Simulation summary

r²SCAN gives tetragonal TiCr2Al5 [I4/mmm] a shear modulus G of 78.1 GPa, a Young's modulus of 189 GPa, a Poisson ratio of 0.21, a crystallographic density Dx of 3.95 g cm⁻³, a B of 108 GPa and a universal elastic anisotropy index of 0.90.
r2SCAN+rVV10 predicts that triclinic YAu2InSe5 [P-1] has a formation energy ΔEcp relative to the most competing phases of 35 meV atom⁻¹.
r²SCAN predicts that orthorhombic CaIr2Ga5 [Immm] has a (ρλ)_max (worst transport axis) of 21.5 ×10⁻¹⁶ Ω m².
r²SCAN predicts that hexagonal La3CoIn [P63/mmc] has a R(450 nm) of 56 %, a R(550 nm) of 53 %, a R(633 nm) of 57 % and a R(650 nm) of 58 %.
GGA-PBEsol predicts that trigonal CoAg [P3m1] has a volume of 14 Å3/atom.
r²SCAN gives β-WB [Cmcm] (at 600 K) an upper cut-off frequency enclosing 50% of the integrated spectral thermal conductivity κ(ω) for 100 nm grains of 117 1/cm and an upper cut-off frequency enclosing 90% of the integrated spectral thermal conductivity κ(ω) for 100 nm grains of 179 1/cm.
r2SCAN+rVV10 gives monoclinic Y6BiSb2As3 [C2/m] a PDOS(EF) of arsenic 4p orbitals per eV per atom of As of 0.064.
HSE gives orthorhombic MgCuAs [Pnma] a calculated bandgap energy of 0.5 eV.
r²SCAN gives tetragonal Ga2GeSe [I-42d] a dω_max/dP of 5.2 cm-1/GPa, a Grüneisen parameter of the highest-frequency mode of 1.04, a minimum mode Grüneisen parameter γ_min (ω ≥ 50 cm-1) of -0.9 and a K0 of 60 GPa.
r²SCAN gives AgZn6In [Pmm2] a nearest-neighbour spacing d(Zn–Zn) of 2.59 Å, a nearest-neighbour bond length d(Ag–Zn) of 2.73 Å and a nearest-neighbour bond length d(Zn–In) of 2.77 Å.
r2SCAN and r2SCAN+rVV10 gives AsOF3 [P1] (remark: signs depend on the cell's orientation) an electro-optic coefficient r23 of 0.15 pm/V, an electro-optic coefficient r52 of -0.14 pm/V, an electro-optic coefficient r41 of -0.14 pm/V, an electro-optic coefficient r32 of 0.10 pm/V, an electro-optic coefficient r62 of -0.07 pm/V and an electro-optic coefficient r43 of 0.06 pm/V.
r2SCAN+U predicts that K2MgNp3O12 [P-1] has an E_VBM − E_VBM(opposite spin) of 0.04 eV and an onset of opposite-spin states above the bottom of the conduction band of 0.01 eV.
HSE gives orthorhombic Rb2Se3 [Cmc21] a calculated bandgap energy of 1.6 eV.
r²SCAN predicts that orthorhombic Ga2SiO4F2 [Pnma] has an elastic constant C11 of 293 GPa, an elastic constant C12 of 87.2 GPa, an elastic constant C13 of 120 GPa, an elastic constant C22 of 246 GPa, an elastic constant C23 of 84.3 GPa and an elastic constant C33 of 236 GPa.
r2SCAN+rVV10 predicts that CuAsS2 [Pnma] (at 300 K) has a lattice thermal conductivity κL of 2.9 W/(m K), an isotopically pure κph of 2.9 W/(m K), a lattice contribution to the thermal conductivity with 100 nm grains of 2.0 W/(m K), a lattice component of thermal diffusivity of 1.5 mm²/s, a CV per unit volume of 2.01 MJ/(m³ K) and a heat-capacity-weighted anharmonic linewidth (% of frequency) of 4.2.
r²SCAN predicts that hexagonal Tb5Si3B [P63/mcm] has an absorption cross section per particle volume (C_abs/V) for a small sphere immersed in water, 400 to 700 nm of 17 μm²/μm³ and an absorption cross section per particle volume (C_abs/V) for a small sphere immersed in water, 700 to 1350 nm of 7.0 μm²/μm³.
r2SCAN+U predicts that tetragonal Rb2KNiF6 [I4/mmm] has a magnetic polarization J of 0.070 T.
DD-r2SCANH predicts that a Co_Ni center in rhombohedral CdNiC2O6 [R-3] (substitution level 1/7) has a calculated widest DOS gap near the Fermi level EF of 5.968 eV, a calculated HOMO-LUMO energy gap ΔEHL of 5.968 eV, a net spin magnetisation per cell of 15 Bohr magnetons and a max. atomic spin moment ms of 2.744 Bohr magnetons.
r2SCAN+rVV10 with HSE06 band edges predicts that Pca21 ZrO2(110) on Ia-3 In2O3(110) has a valence band offset (film relative to the substrate) of 0.358 eV and a conduction band offset (film relative to the substrate) of 3.26 eV.
r2SCAN+rVV10 with HSE06 band edges predicts that a Lu_Tl center in rhombohedral TlLuTe2 [R-3m] (remark: further charges may be stable) has a transition level ε(+2/+1) measured from the VBM of 0.91 eV, a transition level ε(+2/+1) measured down from the CBM of 0.06 eV, a transition level ε(+1/0) measured from the VBM of 0.95 eV and a transition level ε(+1/0) measured down from the CBM of 0.01 eV.
r²SCAN gives orthorhombic ZrTi2Mn [Immm] a bulk modulus B0 of 132 GPa.
r2SCAN + spin-orbit coupling gives orthorhombic Rb2Zn(N3)4 [Pca21] a valence-band spin splitting of 0.00 meV and a magnitude of the conduction-band spin splitting of 0.00 meV.
r2SCAN+rVV10 predicts that rhombohedral Pb2EuI6 [R-3m] has a mh* (ab plane) of 11 m_0.
r2SCAN, at 300 K with vibrations gives orthorhombic BaNb2O6 [C2221] a vibrationally corrected r²SCAN volume at room temperature of 13.94 Å3/atom. Experiment gives it a volume of 13.76 Å³/atom (diffraction).